DFT (r2SCAN) predicts that SiO₂ (P2₁/c) (-2.25% biaxial strain in the (100) plane, other dimensions held) has a computed direct gap E_g,dir of 6.463 eV. Measurements on unstrained SiO2 (P42/mnm) find an optical gap of 8.75 eV (single crystal, 290 K, optical absorption threshold). hybrid DFT (HSE06) predicts that TiFeO3 (R3c) (remark: doubtful) has a computed direct gap E_g,dir of 2.370 eV. HSE06+D3(BJ) predicts that Sb₄S₅ (P2₁) has a computed direct gap E_g,dir of 2.215 eV. hybrid DFT (HSE06) gives BeCd₂ZnTe₄ (R3m) a computed direct gap E_g,dir of 1.917 eV. SCAN gives Ga₄As₂PSb (I4̄) a computed direct gap E_g,dir of 0.653 eV. r²SCAN+D3(BJ) predicts that C₂H₃N (P2₁/c) (at 1.5 GPa) has a computed direct gap E_g,dir of 6.916 eV. hybrid DFT (HSE06) gives cinnabar CdTe (P3₁21) (+1.2% shear strain between [11-20] and [0001]) (remark: doubtful) a computed direct gap E_g,dir of 0.922 eV and a 50th-percentile optical transition energy of 4.067 eV. Experiment gives unstrained CdTe (F-43m) a band gap of 1.45 eV (298 K). DSH gives BeCdZn₂S₄ (R3m) (-3% biaxial strain in the (0001) plane) a computed direct gap E_g,dir of 3.105 eV.